Computed values

B4 Ge1 O8 [C2, #5], temperature: 300 by DFT (r2SCAN) → lattice thermal conductivity in its best direction at 300 K by the Boltzmann equation in r2SCAN 52.11 W/(m K), mean lattice thermal conductivity with one isotope of each element at 300 K by the Boltzmann equation in r2SCAN 42.35 W/(m K), share of the heat-carrying phonons' scattering that is by four-phonon collisions at 300 K by the Boltzmann equation in r2SCAN 5.6 %, free path beyond which half of the heat is carried at 300 K by the Boltzmann equation in r2SCAN 179.6 nm, lattice thermal conductivity along a at 300 K by the Boltzmann equation in r2SCAN 50.93 W/(m K), lattice thermal conductivity along b at 300 K by the Boltzmann equation in r2SCAN 35.79 W/(m K)
chalcopyrite ZnGeAs2 [I-42d], temperature: 300 by r2SCAN+rVV10 → lattice thermal conductivity in its best direction at 300 K by the Boltzmann equation in r2SCAN 21.21 W/(m K), mean lattice thermal conductivity with one isotope of each element at 300 K by the Boltzmann equation in r2SCAN 21.16 W/(m K), share of the heat-carrying phonons' scattering that is by four-phonon collisions at 300 K by the Boltzmann equation in r2SCAN 8.8 %, free path beyond which half of the heat is carried at 300 K by the Boltzmann equation in r2SCAN 238.6 nm, lattice thermal conductivity along a at 300 K by the Boltzmann equation in r2SCAN 20.23 W/(m K), lattice thermal conductivity along b at 300 K by the Boltzmann equation in r2SCAN 20.23 W/(m K); vs measured: thermal conductivity = 11 W/(m K) (300 K)
calcite-type indium orthoborate, temperature: 300 by DFT (r2SCAN) → lattice thermal conductivity in its best direction at 300 K by the Boltzmann equation in r2SCAN 16.69 W/(m K), mean lattice thermal conductivity with one isotope of each element at 300 K by the Boltzmann equation in r2SCAN 16.83 W/(m K), share of the heat-carrying phonons' scattering that is by four-phonon collisions at 300 K by the Boltzmann equation in r2SCAN 4.5 %, free path beyond which half of the heat is carried at 300 K by the Boltzmann equation in r2SCAN 53.5 nm, lattice thermal conductivity along a at 300 K by the Boltzmann equation in r2SCAN 16.69 W/(m K), lattice thermal conductivity along b at 300 K by the Boltzmann equation in r2SCAN 16.69 W/(m K)
SrTeO3 [P21/c], temperature: 300 by DFT (r2SCAN) → lattice thermal conductivity in its best direction at 300 K by the Boltzmann equation in r2SCAN 2.26 W/(m K), mean lattice thermal conductivity with one isotope of each element at 300 K by the Boltzmann equation in r2SCAN 1.97 W/(m K), share of the heat-carrying phonons' scattering that is by four-phonon collisions at 300 K by the Boltzmann equation in r2SCAN 12.3 %, free path beyond which half of the heat is carried at 300 K by the Boltzmann equation in r2SCAN 19.2 nm, lattice thermal conductivity along a at 300 K by the Boltzmann equation in r2SCAN 1.65 W/(m K), lattice thermal conductivity along b at 300 K by the Boltzmann equation in r2SCAN 2.12 W/(m K)